Computed values

crystal & space group & case & experiment & method & remark & result \\
\hline
amorphous Hf67Si26Zr7 oxide & - & - & - & r²SCAN+rVV10 & a learned potential made the glass & specific heat capacity in the harmonic approximation at 100 K 0.132 J g⁻¹ K⁻¹; specific heat capacity in the harmonic approximation at 150 K 0.197 J g⁻¹ K⁻¹; specific heat capacity in the harmonic approximation at 200 K 0.250 J g⁻¹ K⁻¹; specific heat capacity in the harmonic approximation at 250 K 0.291 J g⁻¹ K⁻¹; specific heat capacity in the harmonic approximation at 300 K 0.323 J g⁻¹ K⁻¹; specific heat capacity in the harmonic approximation at 400 K 0.365 J g⁻¹ K⁻¹ \\
Ti6CoRh & I4/mmm & - & - & DFT (r2SCAN) & - & enthalpy of formation -0.30 eV/atom \\
monoclinic Dy2Hf2Mo7O28 & C2/c & - & - & DFT (r2SCAN) & - & electron occupation of the 2p subshell per oxygen atom 4.7; occupied O 2p band centre relative to the VBM -2.28 eV \\
monoclinic BiGeTe3 & C2/m & mobile holes (h⁺) & - & r²SCAN + SOC & The undoped crystal's own electrons and holes change the coefficient by 10 μV/K or more up to 10²⁰ per cm³ at 300 K, up to 10²¹ at 600 K and up to 10²¹ at 900 K, and the second set's often at heavier doping and lower temperature too. Those values, of which some even have their sign reversed, hang on the overlap, and on giving electrons and holes the same relaxation time. r2SCAN can close a real gap. HSE06 gives these bands no gap & Seebeck coefficient α for a doping density of 1e+21/cm³ at 600 K 73 μV/K \\
ScHf4P5 & R-3m & - & - & DFT (r2SCAN) & - & average volume per atom 18.0 Å^3/atom \\
orthorhombic In3AlAsSb3 & Amm2 & - & - & DFT (PBEsol) & - & lowest q = 0 optical phonon frequency ν_opt (minus sign if imaginary) 33.27 cm⁻¹ \\
monoclinic C10H8N2O2 & C2/c & - & volume 9.30 Å³/atom (294 K, diffraction) & r²SCAN+rVV10 & - & average volume per atom 8.8 Å^3/atom \\
ScTaO4 & C2/c & - & - & DFT (r2SCAN) & - & Pugh's ratio B/G 2.49; longitudinal speed of sound 6.03 km s⁻¹; shear sound velocity 3.08 km s⁻¹; average sound speed v_avg 3.45 km s⁻¹; θ_D 462 K; κ_ph,min 1.4 W m-1 K-1 \\
cubic As5Se8 & F-43m & - & - & r²SCAN+rVV10 & - & avg. Bader vol. (As) 18.2 Å3; avg. Bader vol. (Se) 30.5 Å3 \\
monoclinic Ca2Ag3Ga & Cm & - & - & DFT (r2SCAN) & - & bulk modulus B 56 GPa \\
hexagonal nickel(IV) oxide (NiO2) & P63mc & two-dimensional (2D) nanosheet, number of layers: 2 & - & r²SCAN+D3(BJ) & - & surface ionization potential 8.54 eV \\
tetragonal Zr4FeGa & P4/mcc & - & - & DFT (r2SCAN) & - & electron occupation of the 4d subshell per zirconium atom 3.1; Zr 4d-band center vs. E_F (occupied states) -1.31 eV; electron occupation of the 3d subshell per iron atom 6.7; Fe 3d-band center vs. E_F (occupied states) -2.42 eV; electron occupation of the 4s subshell per gallium atom 1.1; Ga 4s-band center vs. E_F (occupied states) -6.44 eV \\
monoclinic Co3Ir5 & C2/c & - & - & DFT (r2SCAN) & - & D_calc 17.97 g/cm³; cohesive energy of the solid 6.18 eV/atom; DOS at E_F 0.89 per eV per atom \\
MgSeO4 & Cmcm & O vacancy, site 8f at 0 0.24 0.04 & - & r²SCAN with HSE06 band edges & further charges may be stable & (+/0) CTL above the VBM 0.93 eV \\
orthorhombic YNiZn & Pnma & - & - & DFT (r2SCAN) & - & average volume per atom 17.6 Å^3/atom \\
LiNiCl4 & P-1 & - & - & r²SCAN+U+rVV10 & - & electron occupation of the 3d subshell per nickel atom 8.2; occupied Ni 3d band centre relative to the VBM -3.40 eV; electron occupation of the 3p subshell per chlorine atom 5.5; occupied Cl 3p band centre relative to the VBM -1.86 eV \\
a-YO (atomic ratio Y:O = 40:60) & - & Si_O, mean of the individual site values & - & hybrid DFT (HSE06) & this method failed its lab check; a learned potential made the glass & (2+/+) CTL above the VBM 3.71 eV; (2+/+) CTL below the CBM 1.49 eV; (+/0) CTL above the VBM 3.30 eV; (+/0) CTL below the CBM 1.89 eV; (0/-) CTL above the VBM 4.22 eV; (0/-) CTL below the CBM 0.98 eV \\
antiperovskite Sr3SnO & - & uniaxial [001] strain of -1.6% & - & AM05 & - & strain energy E_s 1.912 meV/atom; uniaxial tensile stress (negative in compression) -1.428 GPa \\
tetragonal Zr2CuAg & P4mm & - & - & DFT (r2SCAN) & - & unscreened Drude ħω_p 4.60 eV; minimum unscreened ħω_p over polarizations 4.26 eV; first (lowest) plasmon energy 13.84 eV; solar absorptivity of the opaque material 43 %; visible light transmittance of a 10 nm film 16 %; spectral width of the hyperbolic regime 0.00 eV \\
orthorhombic PdSnS & Pca21 & - & - & PET-OMat-S (machine-learned potential) & - & G_H 24.04 GPa; Young's modulus E in the Hill approximation 66.42 GPa; ν_H 0.382; longitudinal sound velocity v_l (polycrystalline) 4.194 km s⁻¹; isotropic aggregate V_S 1.835 km s⁻¹; elastic-constant Debye temperature T_D 227.5 K \\
orthorhombic Ti5Ir & Cmmm & - & - & r²SCAN+SOC & - & enthalpy of formation -0.37 eV/atom \\
orthorhombic TbRuGe & Pnma & - & - & DFT (r2SCAN) & - & electron occupation of the 4p subshell per germanium atom 2.8; Ge 4p-band center vs. E_F (occupied states) -3.11 eV \\
P-43m Cu3TaTe4(100) on I4/mmm PbF4(001) & - & - & - & r²SCAN+rVV10 & - & interfacial work of separation 3.21 J/m^2; minimum distance across the interface d_min 1.85 Å \\
hexagonal HfCr2AlC2 & P63/mmc & - & - & r²SCAN+rVV10 & - & net magnetic moment μ 0.66 μB per atom \\
hexagonal Mg2PdAl3 & P63/mmc & - & - & DFT (r2SCAN) & - & bulk modulus B 92 GPa \\
monoclinic GaBAl4N6 & Cm & - & - & hybrid DFT (HSE06) & - & theoretical band-gap energy 4.29 eV \\
triclinic C26H32Cl2N4NiO2 & P-1 & - & - & r²SCAN+rVV10 & - & Bader partial charge averaged over N sites -1.19 e; Bader partial charge averaged over H sites 0.21 e; Bader partial charge averaged over Ni sites 1.23 e; Bader partial charge averaged over C sites 0.03 e; Bader partial charge averaged over O sites -1.25 e; Bader partial charge averaged over Cl sites -0.73 e \\
CsKIn2F6 & R3 & - & - & hybrid DFT (HSE06) & - & excess enthalpy over a mechanical mixture of R-3 KInF3 and R-3 CsInF3 8.051 meV/atom \\
tetragonal copper aluminium ditelluride (CuAlTe2) & I-42d & - & - & DD-RSH-CAM with spin-orbit coupling & - & theoretical bandgap difference (lowest direct − fundamental, DD-RSH-CAM) 0.04 eV \\
tetragonal BaGeP2 & I-42d & - & - & DFT (r2SCAN) & - & directionally averaged hole effective mass (harmonic mean) 0.406 m0 \\
monoclinic mercuric tungstate (HgWO4) & C2/c & - & density 9.212 g/cm³ (monoclinic), formation enthalpy -937 kJ/mol (298 K) & DFT (r2SCAN) & - & hull distance 0.0 meV/atom; cohesive energy of the solid 5.00 eV/atom; D_calc 9.07 g/cm³; formation enthalpy with spin-orbit coupling -1.691 eV/atom \\
triclinic calcium titanium sulfide (CaTiS3) & P1 & - & - & DFT (r2SCAN) & - & C11 102 GPa; C12 19.0 GPa; C13 11.7 GPa; C22 65.3 GPa; C23 25.9 GPa; C33 64.7 GPa \\